Measured properties

[measured] BaCu2As2O8 (P21/c, 26 atoms per cell, diffraction): cell volume V = 360.9 Å³, or 13.88 Å³ per atom